First-principles data

1. Al5Co3PtIr (#99): MACE-MPA-0 (machine-learned potential) lowest optical-branch frequency at the BZ center (negative for an imaginary mode) 56.29 cm⁻¹
2. ErFeO3 orthoferrite: r2SCAN+U (remark: 4f levels left out) computed Eg 2.70 eV [lab value: ErFeO3 (Pnma): band gap 2.1 eV (nanostructure)]
3. molybdic oxide (MoO3) (#7): r2SCAN and r2SCAN+rVV10 max. EO coefficient rij 12.0 pm/V, largest EO figure of merit n³r 138 pm/V, largest electro-optic n³r normalised to the permittivity along the field 5.72 pm/V
4. Ba3Pb2B3O9Br (1 1 0) (#20): band alignment in G0W0 (on r2SCAN's bands) (remark: from the mean of two faces 1.0 eV apart) IP (G0W0, most stable surface) 5.89 eV, surface electron affinity from one-shot GW 0.62 eV